r²SCAN predicts that SrScPt2Ga (I-4m2, no. 119) has a cell volume per atom of 21.2 Å³ per atom.
r2SCAN+D4 predicts that CsAuZnTe2 (Cmme) has a cell volume per atom of 34.3 Å³ per atom.
r²SCAN predicts that CsK2YNb2O8 (P-3m1, no. 164) has a cell volume per atom of 18.4 Å³ per atom.
r2SCAN+SOC predicts that ZnPbTi4N2 (P-6m2) (+1.6% biaxial strain in the (0001) plane) has a cell volume per atom of 14.3 Å³ per atom.
SevenNet-0 (machine-learned potential) predicts that VWPd2 (Cmmm, no. 65) has a cell volume per atom of 15.0 Å³ per atom.
r²SCAN gives PbLa2SnO6 (R3, no. 146) a cell volume per atom of 16.2 Å³ per atom.
r2SCAN+rVV10 predicts that RbHf2Zr2N5 (R-3m, no. 166) has a cell volume per atom of 13.4 Å³ per atom.
TM gives Al3BP4 (P-4m2, no. 115) a cell volume per atom of 17.9 Å³ per atom.
r2SCAN+SOC gives Sc2InSe (R-3m, no. 166) a cell volume per atom of 22.4 Å³ per atom.
LDA predicts that AlN (F-43m) has a cell volume per atom of 10.2 Å³ per atom. Experiment gives AlN (P63mc) a volume of 10.43 Å³/atom (diffraction).
r²SCAN predicts that AlSb (P63/mmc) has a cell volume per atom of 23.4 Å³ per atom. Measurements on AlSb (F-43m) find a volume of 28.86 Å³/atom (diffraction).
PBEsol predicts that CuZn2Ge (P6_3/mmc, no. 194) has a cell volume per atom of 14.9 Å³ per atom.
MEAM (force field) predicts that MnFe2Ni (I4/mmm, no. 139) ((001)-plane biaxial strain: -1%) has a cell volume per atom of 11.7 Å³ per atom.
r²SCAN gives Ba2SrSeO6 (Fm-3m, no. 225) a cell volume per atom of 14.7 Å³ per atom.
r²SCAN predicts that LiPbInO4 (Imma, no. 74) has a cell volume per atom of 13.6 Å³ per atom.
LDA predicts that GaBPAs (R3m, no. 160) ((0001)-plane biaxial strain: +2.4%) has a cell volume per atom of 17.3 Å³ per atom.
r2SCAN+rVV10 predicts that NaCu2ZrCl8 (P-1, no. 2) has a cell volume per atom of 23.8 Å³ per atom.
r²SCAN gives Nb2MoO6 (P-31m, no. 162) a cell volume per atom of 11.3 Å³ per atom.
HSE12 predicts that MgZn3Y2Si4 (Fmmm, no. 69) has a cell volume per atom of 18.1 Å³ per atom.
HSE06+D3 predicts that p-chloranil (C6Cl4O2) ((001)-plane biaxial strain: -1.5%) has a cell volume per atom of 17.5 Å³ per atom. In the lab, unstrained C6Cl4O2 (P21/c) shows a volume of 17.01 Å³/atom (100 K, diffraction).
r²SCAN gives MgAu2Bi (P4/mmm, no. 123) a cell volume per atom of 20.9 Å³ per atom.
rVV10 gives SnSi2Ge3 (Cm, no. 8) ((001)-plane biaxial strain: +1%) a cell volume per atom of 25.5 Å³ per atom.
r2SCAN+rVV10 gives OsCl4F2 (P-1, no. 2) a cell volume per atom of 20.1 Å³ per atom.
r²SCAN gives Na2BaNiAl20TiO35 (P-1, no. 2) a cell volume per atom of 10.4 Å³ per atom.
r²SCAN predicts that CaNiZnAl2 (I4mm, no. 107) has a cell volume per atom of 17.9 Å³ per atom.
r²SCAN gives TiWN3 (C2/m, no. 12) a cell volume per atom of 10.0 Å³ per atom.
OFR2 predicts that FePd5 (Cmmm, no. 65) has a cell volume per atom of 14.3 Å³ per atom.
r²SCAN gives Y2ScN3 (Pnma, no. 62) a cell volume per atom of 13.7 Å³ per atom.
r²SCAN predicts that Mg5Ga5Al2 (C2/m, no. 12) has a cell volume per atom of 18.9 Å³ per atom.
r²SCAN gives Sc2Co2Sn (Immm, no. 71) a cell volume per atom of 17.3 Å³ per atom.
r2SCANh gives Cu3SbSe3 (Pnma) a cell volume per atom of 20.8 Å³ per atom. Measurements on it find a volume of 20.70 Å³/atom (diffraction).
HSE06 gives Ba2SrSO6 (Fm-3m, no. 225) a cell volume per atom of 13.6 Å³ per atom.